Measurements on Cl11 Hg5 Tl1 (C2/m) find a volume of 27.67 Å³/atom (diffraction). When Cl11 Hg5 Tl1 (C2/m, #12) is calculated with r2SCAN+rVV10, the cell volume per atom is 26.7 Å³/atom.